Simulation summary

[r2SCAN] hexagonal Dy3CuSiSe7 in P6_3: in-plane (ab) electron effective mass = 0.72 m_e, conduction-band effective mass along c = 0.78 m_e
[r2SCAN] orthorhombic Zn2NBr in Pnma: conduction-band effective mass along c = 0.24 m_e, m_e* along b = 0.24 m_e, electron effective mass along a = 0.26 m_e
[r²SCAN+rVV10] orthorhombic KMnAuS2 in Cmme: conduction-band effective mass along c = 0.45 m_e, electron effective mass along a = 0.59 m_e, m_e* along b = 0.85 m_e
[r²SCAN+rVV10] orthorhombic SrCaMgSbP in Cmc2_1: electron effective mass along a = 0.17 m_e, conduction-band effective mass along c = 1.0 m_e, m_e* along b = 1.2 m_e
[r²SCAN+rVV10] tetragonal RbTlCaCl4 in I4mm: in-plane (ab) electron effective mass = 0.69 m_e
[r²SCAN+rVV10] trigonal Cs2AgAlCl6 in P-3m1: in-plane (ab) electron effective mass = 0.44 m_e, conduction-band effective mass along c = 0.42 m_e
[r2SCAN] monoclinic Tl2CuF8 in C2/m: m_e* along b = 0.41 m_e, effective mass of electrons at an angle of 18° to the crystallographic a axis = 0.43 m_e, electron mass 18° off the ab-plane normal = 0.47 m_e
[r²SCAN+rVV10] triclinic C13H9N3O4Se in P-1: effective mass of electrons at an angle of 18° to [110] = 6.8 m_e, effective mass of electrons at an angle of 17° to the crystallographic a axis = 22 m_e, electron mass 6° off the ab-plane normal = 49 m_e
[r²SCAN+rVV10] monoclinic C5H4N2O5Pb in P2_1/c: effective electron mass at 11° to the a* axis = 2.0 m_e, m_e* at 11° from c = 9.9 m_e, m_e* along b = 19 m_e
[r²SCAN+rVV10] Cs2HfBrCl5 in I4mm: in-plane (ab) electron effective mass = 2.7 m_e, conduction-band effective mass along c = 1.4 m_e
[r²SCAN+rVV10] rhombohedral Bi2Te3 in R3m: in-plane (ab) electron effective mass = 0.10 m_e, conduction-band effective mass along c = 0.36 m_e [measured: Bi2Te3 (rhombohedral tetradymite, R-3m): electron mass 0.25 m_e (single crystal, in the basal plane, 300 K, time-resolved ARPES); Bi2Te3 (tetradymite, R-3m): electron mass 0.58 m_e (density-of-states)]
[r²SCAN+rVV10] monoclinic Rb2TlPuCl6 in P2_1/c: m_e* along b = 25 m_e, electron effective mass perpendicular to the ab plane = 34 m_e, electron effective mass along a = 37 m_e
[r2SCAN] monoclinic YAgS2 in P2/m: m_e* along b = 0.60 m_e, effective mass of electrons at an angle of 8° to [10−1] = 0.88 m_e, effective mass of electrons at an angle of 6° to [101] = 1.3 m_e
[r²SCAN+U] RbMnCl2F in P4/mmm: in-plane (ab) electron effective mass = 0.38 m_e, conduction-band effective mass along c = 0.62 m_e
[r²SCAN+U] trigonal TlCoSbF6 in P3: in-plane (ab) electron effective mass = 37 m_e, conduction-band effective mass along c = 30 m_e